## ordered GaSe<sub>0.75</sub>S<sub>0.25</sub> [P6<sub>3</sub>mc, hexagonal], +2.4% uniaxial strain along [1-100]
EV93 results
electron effective mass: 0.20 electron masses

## monoclinic gallium oxide, complex formed by silicon replacing gallium and titanium replacing gallium
DFT (r2SCAN) results
lowest energy found relative to the nearest pair (charge +2, 4.47 Å apart): -0.02 eV

## carbon disulfide (CS<sub>2</sub>) [C2/c, monoclinic]
rVV10 results
calculated smallest direct gap: 2.593 eV

## Y-Bi compound Y<sub>2</sub>Bi [I4/mmm, tetragonal]
r²SCAN+rVV10 results
magnetic moment: 0.39 μB per atom

## Li<sub>3</sub>TbBi<sub>2</sub>S<sub>6</sub> (lithium terbium bismuth sulfide) [C2/m, monoclinic]
DFT (r2SCAN) results
distance to the next valence band: 0.71 eV

## BiCuNi2O6 [Pnma]
r²SCAN+U+rVV10 results
density: 7.39 g/cm³
energy above competing phases: 23 meV/atom

## La3Pt2Ga3 [P-62m]
DFT (r2SCAN) results
states at the Fermi level per eV per atom of its element (La 5d): 0.69
states at the Fermi level per eV per atom of its element (La 4f): 0.12
states at the Fermi level per eV per atom of its element (Pt 5d): 0.19
states at the Fermi level per eV per atom of its element (Ga 4s): 0.046
states at the Fermi level per eV per atom of its element (Ga 4p): 0.68

## Al2 S2 Se1 [Imm2, orthorhombic]
DFT-PBEsol results
volume: 22.2 Å³ per atom

## Rh<sub>2</sub>WO<sub>6</sub> (rhodium tungsten oxide) [P4<sub>2</sub>/mnm, tetragonal]
HSE06+SOC results
undoped conductivity over relaxation time (900 K): 0.0073 ×10¹⁸ per Ω m s

## Cs<sub>3</sub>MnCl<sub>7</sub> (cesium manganese chloride) [P4/mbm, tetragonal]
r²SCAN+U+rVV10 results
formation energy: -1.78 eV per atom

## Ag<sub>2</sub>CuF<sub>4</sub> (silver copper fluoride) [Cmmm, orthorhombic]
DFT (r2SCAN) results
volume: 16.0 Å³ per atom

## MgZn<sub>2</sub>O<sub>3</sub> (magnesium zinc oxide) [P31m, trigonal]
hybrid DFT (HSE06) results
calculated smallest direct gap: 3.252 eV
expt.: MgZn2O3 (alloy, P63mc): band gap 3.99 eV (film, optical transmission)